Simulation summary

Zr2Pt3SSe9 (Cm, monoclinic) was studied in LDA, where its theoretical band gap equals 0.38 eV.
When unstrained C8H16N2O8S2 (P-1) is measured, the volume is 9.32 Å³/atom (295 K, diffraction). Within HSE06+D3, C8H16N2O8S2 (P-1) (-0.5% uniaxial strain along [001]) is found to have a volume of 9.0 Å³ per atom.
Bi6GeSe10 (R-3m, rhombohedral) was studied in r²SCAN+rVV10, where its energy above hull equals 12 meV/atom, its cohesive energy equals 3.13 eV/atom, its density equals 7.33 g/cm³ and its formation energy with spin-orbit coupling equals -0.313 eV/atom.
Within HSE, the (001) surface of scheelite-type ScVO4 (I41/a) (ending in 2 O over ScV, from the bulk band edges) is found to have a surface ionization energy of 8.80 eV.
Within r²SCAN, TaNiPdPt (I-4m2) (remark: metallic, and in good metals electrons carry most of the heat) is found to have a bulk over shear modulus of 2.35, a longitudinal sound speed of 5.05 km/s, a transverse sound speed of 2.63 km/s, a mean sound speed of 2.95 km/s, a Debye temperature of 361 K and a minimum lattice thermal conductivity of 0.97 W/(m K).
nickel(II) metavanadate (Cmmm, orthorhombic) was studied in PBEsol+DMFT, where its largest lasting moment of a d shell in the paramagnet equals 1.695 μB and its largest instantaneous moment of a d shell equals 1.792 μB.
Ba2InGa4Ge3 (P-4m2, tetragonal) was studied in r²SCAN, where its unscreened plasma energy of free electrons equals 4.55 eV, its least unscreened plasma energy over polarisations equals 0.95 eV, its lowest plasmon equals 12.01 eV, its sunlight absorbed by an opaque piece equals 38 %, its daylight through a 10 nm film equals 17 % and its width of hyperbolic range equals 0.00 eV.
Within r²SCAN with HSE06 band edges, a Mo contact to CdS(10-10) (remark: this method failed a lab check: a barrier's change between two contacts on one III–V crystal; this method failed a lab check: a barrier's change between two nitrides or other such compounds on Si or Ge) is found to have an electron barrier of 0.0265 eV and a hole barrier of 2.14 eV.
potassium gold(III) chloride (P2_1/c, monoclinic) was studied in r²SCAN + SOC (remark: The undoped crystal's own electrons and holes change the coefficient by 10 μV/K or more up to 10¹⁸ per cm³ at 900 K, and the second set's often at heavier doping and lower temperature too. Those values hang on the gap, and on giving electrons and holes the same relaxation time. r2SCAN usually makes a gap too narrow. HSE06 gives these bands a gap of 2.59 eV; The holes are so heavy that they may hop rather than move in bands, which the calculation assumes), where its undoped Seebeck coefficient (900 K) equals -691 μV/K.
TaNb2Au6 (R-3m) was studied in LDA, where its density of states within about 0.4 eV of the Fermi level equals 0.342 states/eV per atom, its shear modulus (Hill average) equals 80.54 GPa, its Young's modulus (Hill average) equals 215.8 GPa, its highest zone-centre vibration of the computed cell equals 205.9 cm⁻¹, its energy of mixing from NbAu2 and TaAu2 in the P6/mmm structure equals -0.595 meV/atom and its Poisson's ratio (Hill average) equals 0.340.
Within r²SCAN, Na6WO6 (R-3, rhombohedral) (at 300 K) is found to have a frequency below which heat is carried (50%) of 64 cm-1 and a frequency below which heat is carried (90%) of 209 cm-1.
CuSi2P3 (Imm2, orthorhombic) (-1% biaxial strain in the (100) plane) was studied in r²SCAN, where its lattice constant a equals 3.702 Å, its lattice constant b equals 10.91 Å, its lattice constant c equals 5.217 Å, its density equals 3.351 g/cm³, its mean distance to the nearest neighbour equals 2.221 Å and its shortest distance from Cu to its first shell of neighbours equals 2.245 Å.
CuAl2Se4 (I-4) was studied in LDA, where its density equals 4.72 g/cm³, its energy above competing phases equals 73 meV/atom and its states at Fermi level equals 0.80 per eV per atom.
Ca4As2S (I-42d, tetragonal) (at 300 K) was studied in r²SCAN, where its frequency below which heat is carried (50%) equals 64 cm-1 and its frequency below which heat is carried (90%) equals 180 cm-1.
Within r²SCAN+rVV10, cation-ordered rock-salt Li3NbO4(100) covered by hexagonal InN(11-20) is found to have a work of separation of 0.86 J/m², a shortest distance across of 2.05 Å and an interface dipole of 0.58 eV.
CdSbAs (R3m, rhombohedral) was studied in rev-vdW-DF2, where its net magnetic moment equals 0.00 μB per atom.
Within LDA, ordered Cu2HfTe2.5S0.5 (Cm, monoclinic) (remark: doubtful: the gap is so narrow that the bands may be inverted) is found to have a hole mass (harmonic mean over directions) of 0.258 m_e.
TiPd4Au3 (I4/mmm, tetragonal) was studied in r²SCAN, where its formation energy equals -0.37 eV per atom.
RbAs (P2_12_12_1, orthorhombic) (at 300 K) was studied in r²SCAN+rVV10, where its frequency below which heat is carried (50%) equals 26 cm-1 and its frequency below which heat is carried (90%) equals 81 cm-1.
Within GGA-PBEsol, ordered YSn0.5Ge0.5 (C2/m, monoclinic) (2 + 2 superlattice) is found to have a bulk modulus of 78 GPa.
Within r²SCAN with HSE06 band edges, aluminum on the silicon site in 10H-carborundum (P3m1, trigonal) (site 1b at 1/3 2/3 0.1, in the growth that favours it most) (remark: further charges may be stable) is found to have a formation energy with Fermi level at valence band top (charge -1) of 2.14 eV.
chalcopyrite TlCuSe2 was studied in r²SCAN, where its bulk modulus equals 54 GPa.
SrVTeO6 (P-31c, trigonal) was studied in r²SCAN, where its Curie Weiss temperature equals -39 K.
Cadmium on the magnesium site in MgAuBiTe3 (P2_1/m, monoclinic) (1 in 4) was studied in LDA (remark: doubtful: it includes the strain energy of another functional's geometry), where its substitution energy equals 1.25 eV.